First-principles data

PBEsol+U predicts that double perovskite Eu₂MgIrO₆ has a static dielectric constant of 19.8. r2SCAN meta-GGA gives 2H-CuAlO2 (P63/mmc) a static dielectric constant of 9.1. In experiments on CuAlO2 (R-3m), the static permittivity is 9.3 (single crystal, in the basal plane, infrared reflectance and fringe fit). r2SCAN and HSE06 predicts that Sr₁₀MgRu₄O₂₀ (No. 87) has a static dielectric constant of 31.7. r2SCAN meta-GGA predicts that Y₂Hf₂O₇ pyrochlore has a static dielectric constant of 35.9. r2SCAN+U and HSE06 predicts that GaVO₃ (No. 63) has a static dielectric constant of 12.1. r2SCAN meta-GGA gives NaMg₃Al₆Si₆O₁₈(BO₃)₃(OH)₄ (No. 160) a static dielectric constant of 6.5. DFT (PBEsol) predicts that Zn₃MoO₆ (No. 146) has a static dielectric constant of 28.7. r2SCAN and r2SCAN+rVV10 predicts that Ag₂AsPSe₄ (No. 1) has a static dielectric constant of 9.8.